Computed values

[r2SCAN+rVV10] RbCaLaBr6 (No. 163), Ca_La–La_Ca double antisite, charge: 0: formation energy of a pair of neighbouring anti-site defects = 0.33 eV
[DFT (r2SCAN)] NdZnPO (No. 166): main component V_zz of the EFG tensor at O = -1.25 ×10²¹ V/m², EFG asymmetry parameter η at the O site = 0.00, O NQCC (absolute value) = 0.773 MHz, highest zero-field quadrupole resonance frequency of the O nuclei = 0.232 MHz
[r2SCAN+U and HSE06] MgSc2VO6 (No. 1) (remark: signs depend on the cell's orientation): e11 = -0.28 C m⁻², e12 = -0.72 C m⁻², e13 = -0.36 C m⁻², e14 = 0.10 C m⁻², e15 = 0.60 C m⁻², e16 = 0.23 C m⁻²
[r2SCAN+U] BaFe2(P2O7)2 (P-1), at 600 K: frequency at 50% cumulative lattice thermal conductivity = 70 cm^-1, frequency at 90% cumulative lattice thermal conductivity = 294 cm^-1
[r2SCAN+rVV10] cubic perovskite RbUO3: formation energy per atom = -3.21 eV per atom; vs experiment: formation enthalpy = -1521 kJ/mol (298.15 K, solution calorimetry)
[DFT (r2SCAN)] EuGa2Si2O8 (No. 147), temperature: 600 K: heat-carrier mean free path (median) = 7.9 nm, κ-weighted median phonon speed = 2.4 km s⁻¹, thermal-conductivity-weighted median phonon lifetime = 3.0 ps
[r2SCAN+rVV10] AsSeI (P21/c), at 600 K: 50% quantile of the κ_L-weighted phonon frequency distribution for a 100 nm grain size = 32 cm^-1, 90% quantile of the κ_L-weighted phonon frequency distribution for a 100 nm grain size = 73 cm^-1
[r2SCAN+U+rVV10] Bi2MnBr8 (C2/m): shortest Mn–Br bond length = 2.68 Å, shortest Bi–Br bond length = 2.86 Å
[DFT (r2SCAN)] BaSrRhH5 (No. 44), -2.4% [100] uniaxial strain: electron effective mass m* = 0.65 mₑ
[r2SCAN+rVV10] Ba2FePaS5 (No. 36): calculated energy band gap = 0.44 eV
[r2SCAN+rVV10] Rb2LiLuBr6 (No. 225): E above hull = 0.0 meV/atom, cohesive energy = 3.69 eV per atom, ρ = 4.43 g/cm^3
[DFT (r2SCAN)] RaBaCaIrO6 (F-43m) (remark: the crystal is unstable): energy required to liberate one O2 molecule = 4.02 eV per molecule